According to r2SCAN+rVV10 with HSE06 band edges, Pnma HfSi(210) on P21/c HfO2(10-1) (remark: this method failed a lab check: a barrier's change between two metals on one substrate) has an electron barrier of 1.80 eV and a hole barrier of 3.86 eV.
At the r2SCAN+SOC level, eta-AuSn$_{4}$ (Ccce) (-0.8% uniaxial strain along [100]) shows a density of states within about 0.2 eV of the Fermi level of 0.407 states/eV per atom, an energy relative to the unstrained cell of 0.271 meV/atom and a uniaxial stress, positive in tension of -0.566 GPa.
According to DFT-r2SCAN, the ordered Ba$_{0.8}$Sr$_{0.2}$SnO$_{3}$ (102) surface (P4/mmm) (terminated by SnO$_{2}$ over BaO, SnO$_{2}$, BaO, SnO$_{2}$, BaO, SnO$_{2}$ and BaO, from the bulk band edges) has a surface electron affinity of 3.93 eV.
According to PBEsol+DMFT at 600 K with a fixed double counting, Al2 Ru3 Si1 (Cmmm) has a magnetic ions' share of the states at the poorer edge of the gap by DMFT, taken as 0 if there is no gap or a wide band sets it of 0.00 %.
According to DFT-r2SCAN, amorphous W50Zr50 (remark: a learned potential made the glass) has a harmonic heat capacity (100 K) of 0.132 J/(g K), a harmonic heat capacity (150 K) of 0.156 J/(g K), a harmonic heat capacity (200 K) of 0.166 J/(g K), a harmonic heat capacity (250 K) of 0.171 J/(g K), a harmonic heat capacity (300 K) of 0.174 J/(g K) and a harmonic heat capacity (400 K) of 0.177 J/(g K).
At the r2SCAN with HSE06 band edges level, Ti on Zr's site in Sr4Zr3TiO12 (P-1) (site 1a at 0 0 0, in the growth that favours it most) (remark: further charges may be stable) shows a formation energy with Fermi level in mid gap of 0.16 eV.
At the DFT-r2SCAN level, Si2 Zn1 Zr2 (C2/m) shows an electrons per atom (filled shells, Zr 4d) of 3.3, a band centre from the Fermi level (filled shells, Zr 4d) of -2.36 eV, an electrons per atom (filled shells, Zn 3d) of 9.9, a band centre from the Fermi level (filled shells, Zn 3d) of -8.21 eV, an electrons per atom (filled shells, Si 3p) of 3.2 and a band centre from the Fermi level (filled shells, Si 3p) of -3.80 eV.
According to DFT-r2SCAN, Ge1 Ni5 Sb1 (P4/mmm) has a field gradient Vzz (Ge) of -2.44 ×10²¹ V/m², a field gradient's asymmetry (Ge) of 0.00, a quadrupole coupling size (Ge) of 11.6 MHz, a highest NQR line (Ge) of 1.93 MHz, a field gradient Vzz (Sb) of -6.91 ×10²¹ V/m² and a field gradient's asymmetry (Sb) of 0.00.
At the DFT-r2SCAN level, Cu1 Ga2 Rh1 (Cmme) shows a width of hyperbolic range of 0.00 eV and a mean interband ε2 from 800 to 2500 nm of 23.
According to r2SCAN+rVV10 with HSE06 band edges, the point defect F$_{O}$ in O2 Te1 (C2/c) (in the growth that favours it most) (remark: further charges may be stable) has a formation energy with Fermi level in mid gap of 0.72 eV.
At the r2SCAN+U shifted to the HSE06 gap level, Mn3Cr3Ti2O16 (P1) shows a refractive index at long wavelengths of 2.49, an electronic permittivity of 6.19, a refractive index at 589 nm of 2.77, a birefringence at long wavelengths of 0.262, a birefringence at 589 nm of 0.478 and an onset of direct absorption at 1 per μm of 2.26 eV.
At the r2SCAN+rVV10 level, C$_{12}$H$_{6}$N$_{4}$ (P$\bar{1}$) shows a volume of 10.3 Å³/atom. Experiment gives C12H6N4 (P-1) a volume of 10.86 Å³/atom (150 K, diffraction).